Zr3RhIrAuZn3 [P-6]; r2SCAN; shear elastic modulus: 53.9 GPa; Young's modulus of elasticity: 145 GPa; Poisson coefficient: 0.34; density: 10.3 g/cm³; inverse volume compressibility: 149 GPa; universal anisotropy: 0.71
RbCuMnCl5 [C2/c]; r²SCAN+U+rVV10; m*h (6° off [101]): 0.50 m₀; m*h (3° off [10−1]): 0.95 m₀; hole effective mass along [010]: 4.6 m₀
Ra2FeWO6 [I4/mmm]; r²SCAN+U; energy separation to the next valence band of the same spin: 1.12 eV
HfZrRuIr [F-43m]; r2SCAN; 5d-projected local density of states at the Fermi level per eV per hafnium atom: 0.41; 4d-projected local density of states at the Fermi level per eV per zirconium atom: 0.51; 4d-projected local density of states at the Fermi level per eV per ruthenium atom: 0.48; 5d-projected local density of states at the Fermi level per eV per iridium atom: 0.44
BaSr2O3 [Immm], K_Ba; r²SCAN with HSE06 band edges (remark: further charges may be stable); no-phonon line energy for electron trapping by the defect in charge state 0: 3.30 eV; dFC (electron capture, initial charge state 0): 0.72 eV; ⟨ħω⟩ (e⁻ capture, initial q = 0): 39 meV; lower bound to the Huang-Rhys S factor for electron capture at a centre in charge state 0: 18.3; classical electron capture barrier for charge state 0: 2.34 eV; vertical emission energy for radiative electron capture by the 0 state: 2.59 eV
TaRu [P4/nmm]; PBEsol; average volume per atom: 15.7 Å³ per atom; vs lab value: TaRu (P4/mmm): volume = 15.79 Å³/atom (diffraction)
ZnCr2PaO8 [F222]; r²SCAN+U shifted to the HSE06 gap; real part of the refractive index for E ∥ a at 589 nm: 3.49; refractive index along the b axis at 589 nm: 2.44; refractive index n in the crystallographic c direction at λ = 589 nm: 2.43
CsSm2CuSe4 [Cmcm]; r²SCAN+rVV10; Cu–Se nearest-neighbor distance: 2.46 angstrom; Sm–Se nearest-neighbor distance: 2.86 angstrom; Cs–Se nearest-neighbor distance: 3.42 angstrom
ordered ZnSe0.5S0.5 [R3m]; r²SCAN shifted to the HSE06 gap; n(0): 2.38; high-frequency relative permittivity: 5.65; optical constant n at 589 nm: 2.50; birefringence Δn at long wavelengths: 0.002; birefringence value (Δn) at λ = 589 nm: 0.001; threshold energy for direct absorption of 1 per micrometer: 2.69 eV
C6H20CoN2O12 [P-1]; r²SCAN+U+rVV10; elastic stiffness C24: 3.9 GPa; elastic stiffness C25: -7.3 GPa; elastic stiffness C26: -7.6 GPa; elastic stiffness C34: -3.1 GPa; elastic stiffness C35: -6.4 GPa; elastic stiffness C36: 0.0 GPa
Y3Bi5O12 [I-43m]; r2SCAN; largest component of the Pockels tensor: 2.28 pm/V; maximum electro-optic figure of merit n³r: 24.4 pm/V; highest n³r normalized by the relative permittivity in the field direction: 1.34 pm/V; refractive index n: 2.205
ZnSb2F8 [C2/m], holes; HSE06 + SOC; thermopower S with 1e+18 carriers/cm³ at 600 K: 780 μV K⁻¹; thermopower S with 1e+19 carriers/cm³ at 600 K: 581 μV K⁻¹; thermopower S with 1e+20 carriers/cm³ at 600 K: 383 μV K⁻¹; thermopower S with 1e+21 carriers/cm³ at 600 K: 186 μV K⁻¹
CsPO3 [P212121], start: r²SCAN; G0W0@r²SCAN; G0W0-corrected r2SCAN minimum direct band gap: 8.94 eV; difference between the direct and fundamental band gaps (G0W0 from r2SCAN): 0.00 eV
IrGa5 [I4/mcm]; r2SCAN; plasma frequency: 3.41 eV; √⟨v_F²⟩: 4.67 ×10⁵ m/s; product of electrical resistivity ρ and carrier mean free path λ: 21.7 ×10⁻¹⁶ Ω m²; ωp,min: 3.30 eV; maximum plasma frequency: 3.62 eV; ρ × λ (best axis): 19.5 ×10⁻¹⁶ Ω m²
Remeika phase Y3Co4Ge13; r2SCAN; density of states at the Fermi energy: 0.29 per eV per atom
Ni2Co(PO4)2 [P21/c]; r²SCAN+U; formation enthalpy: -2.01 eV per atom
ordered InSb0.5As0.5 [P-4m2], -1% axial strain in the [110] direction; r2SCAN; average volume per atom: 31.8 Å³ per atom
Ta4AlC3 MAX phase; LDA; single-crystal elastic constant C33: 403 GPa; single-crystal elastic constant C44: 191 GPa; single-crystal elastic constant C66: 159 GPa
ordered Sn2Ge2H3Cl5 [P-1]; rVV10 (remark: without LO-TO splitting); highest-frequency Γ mode without LO–TO splitting: 1886 cm^-1
L10 CoPt [P4/mmm]; PBEsol; magnetic moment per atom: 1.10 μ_B/atom; vs lab value: net moment = 1.2 μB/atom
In2HfS3 [P21/m]; r²SCAN+rVV10; hafnium electric field gradient (Vzz): 1.49 ×10²¹ V/m²; Hf quadrupolar coupling constant CQ (absolute value): 121 MHz; maximum hafnium nuclear quadrupole resonance (NQR) frequency: 25.2 MHz
ordered AlP0.6As0.4 [Cm], (010) surface, t_film = 3.9 Å; WC; valence band maximum below the vacuum level: 5.76 eV
Zr2Ti4Zn3N3 [C2/c]; r2SCAN; avg. Bader charge (Zr): 1.50 e; avg. Bader charge (Ti): 1.42 e; avg. Bader charge (Zn): -1.00 e; avg. Bader charge (N): -1.90 e
Y3Mg3CuAuGa [P-6]; r2SCAN; shear elastic modulus: 33.0 GPa; Young's modulus of elasticity: 85.2 GPa; Poisson coefficient: 0.29; density: 5.56 g/cm³; inverse volume compressibility: 68.0 GPa; universal anisotropy: 1.7
FrAuPaTe3 [Cmcm]; r²SCAN+rVV10; distance to the convex hull: 0.0 meV/atom; density: 7.86 g/cm³; E_form (SOC): -0.966 eV per atom
InGa2Al3As6 [P3m1]; PET-OMat-S (machine-learned potential); average volume per atom: 24.6 Å³ per atom
GdHICl [P-3m1]; r²SCAN+rVV10; Gd–H nearest-neighbor distance: 2.26 angstrom; Gd–Cl nearest-neighbor distance: 2.82 angstrom; H–I nearest-neighbor distance: 3.10 angstrom
BaSiF6 [R-3m]; HSE06; calculated Eg^dir: 10.07 eV; calculated E_gap with SO coupling: 9.84 eV
Dy3AgGeS7 [P63], H_i; r²SCAN with HSE06 band edges (remark: 4f levels left out); E(1+/1-) - E_VBM: 1.57 eV; E_CBM - E(1+/1-): 1.36 eV
ordered Mg0.125Zn0.875O [Cm], holes; HSE06 + SOC; highest power factor normalised by the relaxation time at 300 K: 14 ×10¹⁰ W/(m K² s); highest power factor normalised by the relaxation time at 600 K: 39 ×10¹⁰ W/(m K² s); highest power factor normalised by the relaxation time at 900 K: 58 ×10¹⁰ W/(m K² s)
Bi5O7F [P-1]; r²SCAN+rVV10; Bi 6s orbital occupancy per atom: 1.7; band center ε_6s − E_VBM of occupied Bi states: -8.17 eV; Bi 6p orbital occupancy per atom: 1.4; band center ε_6p − E_VBM of occupied Bi states: -3.35 eV; O 2p orbital occupancy per atom: 5.0; band center ε_2p − E_VBM of occupied O states: -2.36 eV
Ti4BN2 [Cmcm]; r2SCAN; volume-normalized absorption cross section of a small nanosphere in water (400–700 nm): 15 μm²/μm³; volume-normalized absorption cross section of a small nanosphere in water (700–1350 nm): 5.3 μm²/μm³